When Ag4GeTe4 (Cmcm) is calculated with r2SCAN+rVV10, the volume is 28.3 Å³ per atom.
We ran LDA on BeZnSe2 (I-42d, no. 122) and found that its volume is 18.8 Å³ per atom.
We ran r2SCAN on Pr2Ga2Ge (Cmcm) and found that its volume is 24.0 Å³ per atom.
We ran r2SCAN on In3O4 (Fd-3m, no. 227) and found that its volume is 14.2 Å³ per atom.
When In2NSb (P3m1, no. 156) is calculated with SevenNet-l3i5 (machine-learned potential), the volume is 23.0 Å³ per atom.
We ran r2SCAN+U on YMnW2O8 (P-1) and found that its volume is 12.2 Å³ per atom.
When Sn2CaPbO6 (P4/mmm, no. 123) is calculated with r2SCAN, the volume is 13.3 Å³ per atom.
When Ag2Zn3 (C2/m) is calculated with r2SCAN, the volume is 15.2 Å³ per atom.
We ran MACE-MPA-0 (machine-learned potential) on Fe4Co2PdNi (P4mm) (at 4 GPa) (remark: doubtful: it relaxed to a cell whose proportions differ from the given one's by over 8%) and found that its volume is 12.0 Å³ per atom.
When Zn2BaSi (R-3m, no. 166) is calculated with HSE06, the volume is 24.1 Å³ per atom.
When C4H8N2O2Se (P-1, no. 2) (+0.5% biaxial strain in the (010) plane) is calculated with r2SCAN+D3(BJ), the volume is 9.6 Å³ per atom.
When InMg2Y3 (P-3m1, no. 164) is calculated with r2SCAN, the volume is 27.0 Å³ per atom.
As measured, ZrN (Fm-3m) has a volume of 11.99 Å³/atom (diffraction). We ran r2SCAN-L on rocksalt ZrN and found that its volume is 12.1 Å³ per atom.
We ran HSE06 on TiCs2Br5I (I4mm, no. 107) (-1% biaxial strain in the (110) plane) and found that its volume is 37.9 Å³ per atom.
Experiment gives IrSc3C4 (C2/m) a volume of 11.57 Å³/atom (diffraction). When IrSc3C4 (Immm, no. 71) is calculated with r2SCAN, the volume is 11.6 Å³ per atom.
We ran r2SCAN on Ga3Pd4Sc (R-3m, no. 166) and found that its volume is 15.3 Å³ per atom.
When BaAu2Si2 (P4/nmm) is calculated with r2SCAN, the volume is 21.3 Å³ per atom.
When Pd4AgAu2 (P1) is calculated with r2SCAN, the volume is 15.9 Å³ per atom.
We ran OFR2 on BaCu2P2 (P4/nmm) and found that its volume is 17.8 Å³ per atom.
When Ag3Y2LaF12 (P-6, no. 174) is calculated with r2SCAN, the volume is 13.4 Å³ per atom.
We ran r2SCAN on Re2FePt (P-6m2) and found that its volume is 14.1 Å³ per atom.
We ran HSE06+D3 on Bi15Po2O16Cl15 (Cm) and found that its volume is 18.5 Å³ per atom.
When U2ScCs3Se6 (C2/m, no. 12) is calculated with r2SCAN+rVV10, the volume is 32.2 Å³ per atom.
We ran r2SCAN on YGeNO2 (Imma, no. 74) and found that its volume is 10.8 Å³ per atom.
We ran r2SCAN on AuPt4Y (F-43m, no. 216) and found that its volume is 17.7 Å³ per atom.
When ReW3O12 (Cm, no. 8) is calculated with PET-OMAD-S (machine-learned potential), the volume is 13.7 Å³ per atom.
We ran r2SCAN on Ba2InO3F (P4/nmm) and found that its volume is 17.4 Å³ per atom.
When Ir3Ge (I4/mcm, no. 140) is calculated with r2SCAN, the volume is 14.3 Å³ per atom.
We ran r2SCAN+rVV10 on C12H16Cl3Cu3N4 (P-1) and found that its volume is 10.5 Å³ per atom.
When CaPtCu4 (P-6m2) is calculated with SCAN, the volume is 15.1 Å³ per atom.
Experimentally, TiNiSb (F-43m) has a volume of 16.92 Å³/atom (diffraction). We ran OFR2 on TiNiSb (F-43m) and found that its volume is 17.0 Å³ per atom.
When orthorhombic ZnSiN2 is calculated with revTPSS, the volume is 10.4 Å³ per atom.